First-principles data

crystal & symmetry & case & functional & remark & result & measured \\
\hline
Mo2NbCN2 & P3m1, No. 156 & - & PBEsol & - & theoretical density 8.754 g/cm^3; mean NN distance 2.167 Å; lattice constant a 2.898 Å; c lattice constant 8.472 Å; mean bond length between the Mo site and its 6 nearest neighbours 2.163 Å & - \\
rock-salt cuprous bromide & - & - & BLYP & - & computed band gap 0.3 eV & CuBr (zinc blende, F-43m): band gap 3.05 eV (298 K) \\
Ge2SiN4 & P21/m & -2.4% biaxial strain in the (010) plane & PBEsol & - & computed direct band gap 2.989 eV & - \\
TlBa2TeO6 & R-3, No. 148 & - & r2SCAN & - & volume 16 Å^3/atom & - \\
YbPb & P4/mmm, No. 123 & - & PBEsol & - & phonon-limited resistivity along the most conductive direction at 300 K, including spin-orbit coupling 14.39 μΩ cm; resistivity anisotropy ρ_max/ρ_min with SOC 2.52; ρph(77 K) from Ziman's formula (SOC included) 4.16 μΩ cm; phonon-limited temperature coefficient of resistivity α (300 K, SOC included) 0.338 % per K & - \\
Pd4AgInSi & P4/mmm, No. 123 & - & PBEsol & - & ρ(300 K) 9 μΩ cm & - \\
K5Mo3Re8O31 & Amm2, No. 38 & - & r2SCAN & - & volume 12 Å^3/atom & - \\
Hf2NS2 & R-3m & - & r2SCAN+rVV10 & - & computed band gap 0.0 eV & - \\
RbO4 & I422 & - & r2SCAN & the magnetic order is undecided & magnetic moment 0.2 Bohr magnetons per atom & - \\
ScInN2 & R3m, No. 160 & under 10 GPa & PET-MAD-S 1.6 (machine-learned potential) & - & volume 14 Å^3/atom & - \\
KMo3S6 & P-62m, No. 189 & - & r2SCAN+rVV10 & - & volume 22 Å^3/atom & - \\
TiTaNb2C4 & I-4m2, No. 119 & - & PBEsol & - & C33 717.7 GPa; C44 188.0 GPa; polycrystalline Poisson's ratio ν (Hill average) 0.209; isotropic aggregate VP 8.323 km s⁻¹; transverse sound velocity vt of the polycrystalline aggregate 5.048 km s⁻¹; Debye temperature from elastic constants 752.8 K & - \\
fcc Ca & Fm-3m & at 1 GPa & PBE & - & volume 38 Å^3/atom & Ca (Fm-3m) at ambient pressure: volume 43.34 Å³/atom (diffraction) \\
Sc2SeTe2 & - & 2D form & PBEsol & - & lattice constant a 3.997 Å; out-of-plane distance between the outermost atoms 6.643 Å & - \\
K2NaAlAs2 & Ibam, No. 72 & - & r2SCAN & - & ion-clamped dielectric constant (r²SCAN) 5.74 & - \\
UMn4P2 & P42/mnm & - & r2SCAN+rVV10 & - & magnetic moment 0.0 Bohr magnetons per atom & - \\